First-principles data

## TaWAs2 (#14), superlattice with a 2 + 2 repeat
HSE06 hybrid DFT results
volume: 16.9 Å³ per atom

## Eu3Bi2 (#164)
PBEsol+U results
volume: 37.7 Å³ per atom

## ordered NaIn0.5Ga0.5Te2 (#121)
TPSSh results
volume: 36.7 Å³ per atom

## VPd (Pmma), +0.75% uniaxial strain along [100]
r2SCAN meta-GGA results
volume: 13.9 Å³ per atom

## A15 V3Ge (Pm-3n), +3% uniaxial strain along [110]
DFT (PBEsol) results
volume: 13.1 Å³ per atom
experimental value: unstrained V3Ge (Pm-3n): volume = 13.61 Å³/atom (diffraction)

## Zr3Pd4As4 (#121)
MS1 results
volume: 20.1 Å³ per atom

## LaZnC (C2/m)
r2SCAN meta-GGA results
volume: 20.3 Å³ per atom

## orthorhombic CsPbBr3
PET-OMat-S (machine-learned potential) results
volume: 40.5 Å³ per atom
experimental value: volume = 39.66 Å³/atom (293 K, diffraction)

## Y2BiO2 (#139)
DFT (PBEsol) results
volume: 19.6 Å³ per atom

## HfNb2N (#129)
r2SCAN meta-GGA results
volume: 15.1 Å³ per atom

## FrAlPo2 (C2/c)
PET-MAD-S 1.6 (machine-learned potential) results
remark: doubtful: it relaxed to a cell whose proportions differ from the given one's by over 8%
volume: 46.8 Å³ per atom

## SrLaAuSe3 (#63)
r2SCAN+rVV10 results
volume: 26.8 Å³ per atom